Experimental results

## BaGeP2O8 (C2/m, relative to 85% H₃PO₄, by magic-angle-spinning NMR, on a powder, for P)
Measured results
NMR chemical shift: -21.2 ppm

## CaMoO4 (I41/a, relative to aqueous CaCl₂, by NMR, for Ca)
Measured results
NMR chemical shift: 1.1 ppm

## Si3N4 (P63/m, relative to tetramethylsilane, by NMR, for Si)
Measured results
NMR chemical shift: -48.7 ppm

## Ca(HO)2 (P-3m1, relative to aqueous CaCl₂, by solid-state NMR, on a powder, for Ca)
Measured results
NMR chemical shift: 70.4 ppm

## TiCl4 (P21/c, relative to liquid TiCl₄, below room temperature, by solid-state NMR, for Ti)
Measured results
NMR chemical shift: 5 ppm